Reported measurements

[lab-measured] SrFeAsF (tetragonal ZrCuSiAs type, P4/nmm, 8 atoms per cell, 240 K, neutron powder diffraction): volume of the unit cell = 143.4 Å³, or 17.92 Å³ per atom
[lab-measured] MnTe (α, zinc blende, F-43m, Z = 4, 298 K): volume of the unit cell = 254.6 Å³, or 31.82 Å³ per atom
[lab-measured] TiTl2Ge3O9 (P63/m, 30 atoms per cell, diffraction): volume of the unit cell = 434.4 Å³, or 14.48 Å³ per atom
[lab-measured] LiUF5 (I41/a, Z = 16, 100 K, diffraction): volume of the unit cell = 1436 Å³, or 12.83 Å³ per atom
[lab-measured] CaCO3 (Pnma, Z = 4, diffraction): volume of the unit cell = 227 Å³, or 11.35 Å³ per atom
[lab-measured] Zr5AlSn2 (I4/mcm, 32 atoms per cell): volume of the unit cell = 692.3 Å³, or 21.64 Å³ per atom
[lab-measured] HCS (P21/c, 36 atoms per cell, 293 K, diffraction): volume of the unit cell = 497.1 Å³, or 13.81 Å³ per atom
[lab-measured] NaB6Cl6 (Pa-3, Z = 8, 5 K, diffraction): volume of the unit cell = 1939 Å³, or 18.64 Å³ per atom
[lab-measured] Ce2C3 (body-centred cubic, I-43d, Z = 8): volume of the unit cell = 602.9 Å³, or 15.07 Å³ per atom
[lab-measured] MoH12C5S2Cl3O (Pnma, 96 atoms per cell, 100 K, diffraction): volume of the unit cell = 1191 Å³, or 12.41 Å³ per atom
[lab-measured] Ag6GeSO8 (I41/amd, 64 atoms per cell, diffraction): volume of the unit cell = 923.2 Å³, or 14.42 Å³ per atom
[lab-measured] Ba2InTaO6 (Fm-3m, 40 atoms per cell): volume of the unit cell = 568.1 Å³, or 14.20 Å³ per atom
[lab-measured] BaTi(BO3)2 (R-3, hexagonal axes, 30 atoms per cell, single crystal, single-crystal X-ray diffraction): volume of the unit cell = 358.7 Å³, or 11.96 Å³ per atom
[lab-measured] BaGe2 (alpha-ThSi2 type, high-pressure phase, I41/amd, 12 atoms per cell, X-ray diffraction): volume of the unit cell = 333 Å³, or 27.75 Å³ per atom
[lab-measured] YMnGe (Pnma, Z = 4, diffraction): volume of the unit cell = 236.3 Å³, or 19.69 Å³ per atom
[lab-measured] Ba14Li5N6Na11 (F-43m, 144 atoms per cell, 293 K): volume of the unit cell = 5710 Å³, or 39.66 Å³ per atom
[lab-measured] TiN (Fm-3m, Z = 4, X-ray diffraction): volume of the unit cell = 76.32 Å³, or 9.54 Å³ per atom
[lab-measured] LaFeAsO (tetragonal ZrCuSiAs-type, P4/nmm, Z = 2, diffraction): volume of the unit cell = 142.3 Å³, or 17.79 Å³ per atom
[lab-measured] Ba5Er8Zn4O21 (I4/m, 76 atoms per cell, diffraction): volume of the unit cell = 1071 Å³, or 14.09 Å³ per atom
[lab-measured] Cd3P2 (Zn3P2 type, P42/nmc, 40 atoms per cell): volume of the unit cell = 940.2 Å³, or 23.50 Å³ per atom
[lab-measured] LaCrAsO (P4/nmm, 8 atoms per cell, 295 K, time-of-flight neutron powder diffraction): volume of the unit cell = 147.3 Å³, or 18.41 Å³ per atom
[lab-measured] GdScSi (I4/mmm, Z = 4, powder X-ray diffraction): volume of the unit cell = 276.8 Å³, or 23.07 Å³ per atom
[lab-measured] AcOCl (PbFCl type, P4/nmm, Z = 2): volume of the unit cell = 127.9 Å³, or 21.31 Å³ per atom
[lab-measured] Sn (α (gray tin), diamond, Fd-3m, 8 atoms per cell, 286 K): volume of the unit cell = 274.6 Å³, or 34.33 Å³ per atom